Mg2RuAl3 (P63/mmc); r2SCAN meta-GGA; CIELAB lightness L* 80; a* (CIELAB colour) -3; CIE b* 1; CIELAB chroma 3
Zr3PN (Cmcm); r2SCAN meta-GGA; calculated E_gap 0.00 eV
Ta4Mn (I4/m), (100) surface, 10.8 Å film; DFT (PBEsol); electronic DOS in a window of about ±0.2 eV centered on the Fermi energy 0.878 states/eV per atom
Mg2FeTa2O8 (C2/c); r2SCAN+U; electron effective mass m_e* at 31° from c 1.8 m_e; electron effective mass along an axis tilted 16 degrees from [10−1] 2.8 m_e; m_e* along b 5.8 m_e
Sc4Bi2O (I4/mmm); r2SCAN meta-GGA; ε_2 at 3 eV excluding the intraband (Drude) term 11; ε_2 at 5 eV excluding the intraband (Drude) term 9.6
La5Pt2O12 (C2/m); r2SCAN meta-GGA; F_vib(50 K) 56 meV per atom; F_vib(100 K) 54 meV per atom; F_vib(200 K) 43 meV per atom; F_vib(298 K) 24 meV per atom; F_vib(600 K) -73 meV per atom; F_vib(1000 K) -258 meV per atom
Mo4ZnGaC2 (P-6m2); r2SCAN meta-GGA; product of resistivity and electron mean free path along the least favourable axis 36.2 ×10⁻¹⁶ Ω m²
strontianite (SrCO3) (Pnma); r2SCAN meta-GGA; C44 38.9 GPa; C55 35.9 GPa; C66 28.1 GPa
Ba2Pd4InSn3 (P-4m2); r2SCAN meta-GGA; 400–700 nm absorption cross section per volume of a sphere in water in the small-particle limit 35 μm²/μm³; 700–1350 nm absorption cross section per volume of a sphere in water in the small-particle limit 5.2 μm²/μm³
Ba2GeSe2S2 (P21/m); r2SCAN+SOC; hole-band spin splitting 0.00 meV; valence-band spin-splitting strength α_v 0.00 eV Å; conduction band spin-splitting energy 0.00 meV; conduction band spin splitting parameter α_c 0.00 eV Å
C2H5FeN2O3S (C2/c); r2SCAN+rVV10; E_f -0.33 eV/atom
PbPa2Se6 (P-31m); r2SCAN+rVV10; conduction-band effective mass parallel to the ab plane 15 m_e; effective mass of electrons along the crystallographic c axis 13 m_e
rhombohedral CrBr3; HSE06 hybrid DFT; calculated E_gap 2.98 eV [expt.: optical gap = 1.68 eV (4.2 K, optical absorption)]
Au4ZnIn (Imma); r2SCAN meta-GGA; ε_2 at 3 eV excluding the intraband (Drude) term 6.4; ε_2 at 5 eV excluding the intraband (Drude) term 4.1
Y2NiPt4Al3 (P-4m2); r2SCAN meta-GGA; E_f -1.07 eV/atom
C7H6AgF3N4O3S (P21); r2SCAN+rVV10; electron effective mass m_n* (density of states) 4.3 m_e; 300 K effective density of conduction-band states N_C 2.3e+20 cm^-3; ΔE to next CB 0.00 eV; hole effective mass 4.1 m_e; effective hole mass for density of states calculations 6.9 m_e; effective density of states in the valence band at 300 K 4.5e+20 cm^-3
Li4DyTm3S8 (R-3m); r2SCAN shifted to the HSE06 gap; static index of refraction (electronic only) 2.32; high-frequency dielectric constant 5.38; index of refraction n for 589 nm light 2.43; zero-frequency electronic birefringence Δn(0) 0.095; optical anisotropy Δn (589 nm) 0.117; ν_d 16
K2NaRhH6 (P-3m1); r2SCAN meta-GGA; minimum rhodium–hydrogen bond distance d_min 1.67 Å; minimum sodium–hydrogen bond distance d_min 2.30 Å; minimum potassium–hydrogen bond distance d_min 2.71 Å
LaAgHg (P-6m2); r2SCAN meta-GGA; orbital-resolved DOS at E_F for La 5d (eV⁻¹ per La atom) 0.80; orbital-resolved DOS at E_F for La 4f (eV⁻¹ per La atom) 0.12; orbital-resolved DOS at E_F for Ag 4d (eV⁻¹ per Ag atom) 0.031; orbital-resolved DOS at E_F for Hg 5d (eV⁻¹ per Hg atom) 0.014
NbW2MoSe8 (P3m1); HSE06 hybrid DFT; electronic DOS in a window of about ±0.4 eV centered on the Fermi energy 0.187 states/eV per atom
K2MoF6 (P-3m1); r2SCAN+U; ⟨μ_spin(Mo)⟩ including induced moments 2 μB
LiMo6S8 (R-3); r2SCAN meta-GGA; reflectivity for light of wavelength 450 nm 42 %; reflectivity for light of wavelength 550 nm 38 %; reflectivity for light of wavelength 633 nm 41 %; reflectivity for light of wavelength 650 nm 42 %
Mn2AsTe2 (R-3m); r2SCAN+rVV10; principal component of the electric field gradient at the manganese site 0.18 ×10²¹ V/m²; EFG asymmetry parameter η at the Mn site 0.00; absolute value of the nuclear quadrupole coupling constant of manganese 1.47 MHz; highest Mn NQR frequency 0.441 MHz; principal component of the electric field gradient at the arsenic site 2.73 ×10²¹ V/m²; EFG asymmetry parameter η at the As site 0.00
InNb(PO4)2(SO4) (Cc); HSE06 hybrid DFT; calculated E_gap 4.29 eV
Tl2MoOF5 (I4mm); HSE06+D3 (remark: the magnetic order is undecided); largest local moment 0.43 μB; μ_0M_s 0.06 T; lowest energy among non-FM spin configurations, referenced to FM 0.0 meV per magnetic atom
Sr3As2 (Pnma), at T = 600 K; r2SCAN+rVV10; frequency at 50% cumulative lattice thermal conductivity for 100 nm grains 48 cm-1; frequency at 90% cumulative lattice thermal conductivity for 100 nm grains 119 cm-1
Ba2Sr2AsSe2I (P2/m); MS2 (remark: doubtful: it includes the strain energy of another functional's geometry); E_mix (ref. Ba4AsSe2I and Sr4AsSe2I, both P2/m) 23.27 meV per atom
Cu2CdGeTeSe3 (010) surface (Cm); RPBE (remark: on (010), next to Cd, Cu and Se); RPBE dissociative adsorption energy of H2 (adjacent fragments) 0.42 eV
HfSnS2 (R-3m); SOGGA; lowest optical phonon frequency at Γ (imaginary shown as negative) 25.24 cm-1
RbZnPO4 (P21); r2SCAN meta-GGA; incompressibility K 39.8 GPa
KNaHgTe2 (I-4m2); r2SCAN+rVV10; number of 3p electrons per potassium atom in filled states 6.0; K 3p-band center vs. VBM (occupied states) -14.29 eV; number of 5d electrons per mercury atom in filled states 10; Hg 5d-band center vs. VBM (occupied states) -6.80 eV; number of 5s electrons per tellurium atom in filled states 1.9; Te 5s-band center vs. VBM (occupied states) -10.53 eV
TiNbIn (C2/m); r2SCAN meta-GGA; density of states at the Fermi level 0.72 per eV per atom